| Compound | Space group | System | Theory | Remark | Result | observed |
|---|---|---|---|---|---|---|
| Sb (0001)/Ca-terminated CaTiO3 (010) | - | - | r²SCAN+rVV10 | this method failed a lab check: a work of adhesion's change between two substrates | interfacial cleavage energy 0.37 J m-2; work of adhesion (limited to the metal's work of cohesion) 0.37 J m-2; θc 77 deg | - |
| a-(SiO2)0.734(Al2O3)0.107(P2O5)0.077(MgO)0.083 | - | - | DFT-r2SCAN | a learned potential made the glass | static dielectric constant 4.327 | - |
| SiP | - | sheet, 2L, θ = 180°, P atop Si | DFT (LDA) | - | interlayer binding energy Eb of the two sheets 0.169 J m-2 | - |
| Ba6Cu11F34 | P-1 | - | DFT-r2SCAN | - | modulus of rigidity (G) 26.3 GPa; Young's modulus of elasticity 68.7 GPa; Poisson's ratio (μ) 0.31; mass per unit volume 5.21 g/cm3; inverse volume compressibility 57.5 GPa; universal elastic anisotropy (AU) 0.34 | - |
| BaCo2(PO4)2·H2O | C2 | - | r²SCAN+U | has imaginary modes; without LO-TO splitting | top zone-centre optical mode 3671 1/cm | - |
| alpha-quartz SiO2 | P3221 | C on Si's site | PBE0 | - | (+/0) thermodynamic transition level above the valence band edge 1.20 eV | - |
| La2Ag2Sn | Immm | - | DFT-r2SCAN | - | ρλ along the worst axis 27.0 ×10⁻¹⁶ Ω m² | - |
| KMnF3 | I4/mcm | - | r²SCAN+U | - | volume per atom 14.7 A^3/atom | KMnF3 (Pm-3m): volume 14.70 Å³/atom (298 K, diffraction) |
| Pmc21 ScAlN2(110) [wurtzite (10-10)] on Fd-3m Si(110), fit 2 | - | - | r²SCAN+rVV10 with HSE06 band edges | - | hole barrier from ScAlN2 into Si -2.18 eV; electron barrier from Si into ScAlN2 0.910 eV | - |
| Rb3CeSc2Te6 | C2/m | - | r²SCAN+rVV10 | - | electric field gradient (EFG) Vzz at scandium nuclei 0.09 ×10²¹ V/m²; asymmetry parameter η of the Sc EFG tensor 0.03; absolute value of eQV_zz/h at the scandium nucleus 0.481 MHz; highest zero-field quadrupole resonance frequency of the Sc nuclei 0.103 MHz | - |
| BaF2 (111) [Fm-3m] on top of Cu (111) [Fm-3m] | - | - | r²SCAN+rVV10 | this method missed its lab check | film material's bulk k-value (static, out-of-plane) 7.33; bulk electronic dielectric constant of the film material normal to the interface 2.30 | - |
| MgCdTe2 | Pmn2_1 | Cd self-interstitial, under the most favorable growth conditions for the defect | r²SCAN+rVV10 with HSE06 band edges | further charges may be stable | formation energy ΔEf with the Fermi level at the center of the bandgap 1.51 eV | - |
| C8H6I4 | P-1 | at 4.5 GPa | TASK | - | conduction-band effective mass 1.72 m0 | - |
| Ca5AuSi2 | I4/mcm | - | DFT-r2SCAN | - | spectral position of the reflectivity minimum 590 nm; reflectance at the dip minimum 39 % | - |
| Pt2Se3 | R-3m | - | r²SCAN, intrinsic part, bands filled at 300 K | - | collinear spin Hall conductivity from r2SCAN with spins parallel to the spin current 57 ħ/e S/cm; intrinsic spin Hall conductivity calculated with r²SCAN 14 ħ/e S/cm | - |
| HfV2AlIn3 | Fmm2 | - | DFT-PBEsol | - | formation energy per atom 0.00 eV per atom | - |